Compound  Space group  Case  lab value  Theory  Theoretical band gap [eV]
tetragonal Cs<sub>2</sub>NbOF<sub>5</sub>  I4mm, no. 107  -  -  HSE06  6.4
WZ InP  -  -  InP (P63mc): band gap = 1.42 eV (nanostructure, 300 K, photoluminescence)  HSE06+D3  1.7
trigonal TlCdCrCl<sub>6</sub>  P312, no. 149  -  -  HSE06  3.3
trigonal Al<sub>6</sub>As<sub>5</sub>Sb  P3m1, no. 156  under biaxial strain of +3% in the (0001) plane  -  r2SCAN  1.1
ScZnSn  Pnma  (001) surface, 12.3 Å film  -  HSE06  0.0
orthorhombic La<sub>2</sub>TiO<sub>5</sub>  Pnma, no. 62  -  -  HSE06  5.1
trigonal Ti<sub>6</sub>NbV<sub>7</sub>S<sub>26</sub>  P-3, no. 147  -  -  HSE06  0.4
rhombohedral Ca<sub>2</sub>Rh<sub>3</sub>As  R-3m, no. 166  -  -  HSE06  0.0
rhombohedral RaIn<sub>2</sub>Br<sub>6</sub>  R3, no. 146  -  -  r2SCAN+D3(BJ)-ATM+SOC  2.9
hexagonal LaPdAs  P-6m2, no. 187  -  -  GW (G₀W₀@PBEsol)  0.0
rhombohedral SrHfCl<sub>6</sub>  R-3, no. 148  -  -  HSE06  5.5
Sr2Sc2(B2O5)(BO3)2  P-1  -  -  GW (G₀W₀@r2SCAN)  7.9